DFT results

| formula | symmetry | system | functional | result | experiment |
|---|---|---|---|---|---|
| IrSi2 | Fm-3m | - | a learned potential, harmonic, at constant volume, on a structure that the potential relaxed and DFT didn't | harmonic heat capacity at 298 K by a learned potential 66.0 J/(mol K) | - |
| orthorhombic NbCoB3 | No. 63 | - | a learned potential, quasi-harmonic to first order, at constant pressure, on a structure that the potential relaxed and DFT didn't | heat capacity at constant pressure at 300 K by a learned potential 84.5 J/(mol K) | - |
| LiIrAl2 | Fm-3m | - | PET-OMAD-S (machine-learned potential) | lowest zone-centre optic mode frequency (negative when imaginary) 204.1 cm^-1; mean linear thermal expansivity at 300 K 10.81 ppm/K; Grüneisen γ(300 K) 1.593; C_P(T = 300 K) 87.44 J/(mol K); entropy (298.15 K) 99.32 J/(mol K) | - |
| rhombohedral Co3V2O10 | No. 166 | double counting: following, kelvin: 600 | PBEsol+DMFT at 600 K | magnetic-ion share of the DMFT DOS at the gap edge where that share is smaller (0 if gapless or if a wide band sets the gap) 0.0 %; electronic heat capacity coefficient by DMFT 46 mJ/(mol K²) | - |
| Pt2In3 | P-3m1 | - | PET-MAD corrected by r2SCAN, by thermodynamic integration | melting temperature 1215 K; enthalpy of fusion from a DFT-corrected potential 94.5 kJ/mol; ΔV/V on melting (DFT-corrected MLIP) 5.4 % | - |
| delafossite copper gallium oxide (CuGaO2) | No. 166 | at 10 GPa | DFT-PBEsol | entropy (298.15 K) 78.64 J/(mol K) | CuGaO2 (R-3m) at ambient pressure: standard entropy = 83.3 J/(mol K) (298 K) |
| AlB2-type YB2 | P6/mmm | - | PET-OMAD-S (machine-learned potential) | lowest zone-centre optic mode frequency (negative when imaginary) 349.3 cm^-1; mean linear thermal expansivity at 300 K 7.387 ppm/K; basal-plane linear expansion coefficient α_⊥ at 300 K 7.933 ppm/K; linear thermal expansion coefficient parallel to the c axis at 300 K 6.296 ppm/K; Grüneisen γ(300 K) 1.347; C_P(T = 300 K) 54.57 J/(mol K) | linear thermal expansion coefficient = 8.5 10⁻⁶/K (along c, 300 to 900 K), linear thermal expansion coefficient = 9.4 10⁻⁶/K (in the basal plane, 300 to 900 K), linear thermal expansion coefficient = 8.5 10⁻⁶/K (along c, 300 to 900 K) |
| orthorhombic Sc2Te3 (scandium(III) telluride) | No. 70 | - | self-consistent phonons (a learned potential corrected by r2SCAN+rVV10, on DFT's structure as the potential relaxed it when warm) | SCPH stabilisation temperature with a machine-learned force field corrected to the r2SCAN level 0.0 K; static frequency of the softest cell-doubling mode at 600 K (SCPH, r2SCAN-corrected potential) 26 cm^-1; static-limit frequency of the softest q = 0 optical phonon at 600 K from SCPH with a machine-learned force field corrected to r²SCAN 45 cm^-1; lowest static mode wavenumber in the superlattice at 600 K from SCPH using an r2SCAN-corrected machine-learned force field 26 cm^-1; SCPH vibrational entropy S_vib at 600 K (r2SCAN-corrected potential) 281.5 J/(mol K); SCPH lattice vibrational free energy at 600 K (r2SCAN-corrected machine-learned force field) -193.4 meV atom⁻¹ | - |
| monoclinic Ca5MgP4 | No. 11 | - | a learned potential, harmonic, on a structure that the potential relaxed and DFT didn't | edge ratio ν_high/ν_low of the lowest-lying vibrational band gap predicted by an ML potential (1 for a gapless spectrum) 1; E_ZP (ML potential) 38.1 meV atom⁻¹; harmonic lattice entropy at 298 K from ML force field phonons 283 J/(mol K) | - |
| antifluorite sodium selenide (Na2Se) | - | - | PET-OMAD-S (machine-learned potential) | lowest zone-centre optic mode frequency (negative when imaginary) 154.6 cm^-1; mean linear thermal expansivity at 300 K 31.55 ppm/K; Grüneisen γ(300 K) 1.465; C_P(T = 300 K) 75.00 J/(mol K); entropy (298.15 K) 113.52 J/(mol K) | - |
| monoclinic KNaSn2O3 | No. 8 | - | PET-MAD, harmonic (on a structure that the potential relaxed and DFT didn't) | edge ratio ν_high/ν_low of the lowest-lying vibrational band gap predicted by an ML potential (1 for a gapless spectrum) 1.16; E_ZP (ML potential) 44.2 meV atom⁻¹; harmonic lattice entropy at 298 K from ML force field phonons 212.1 J/(mol K); harmonic heat capacity at 298 K by a learned potential 151.9 J/(mol K) | - |
| rhombohedral DyBO3 (dysprosium borate) | No. 167 | - | PBEsol, quasi-harmonic to first order, at constant pressure | isobaric heat capacity C_p at 300 K (PBEsol) 83.5 J/(mol K) | - |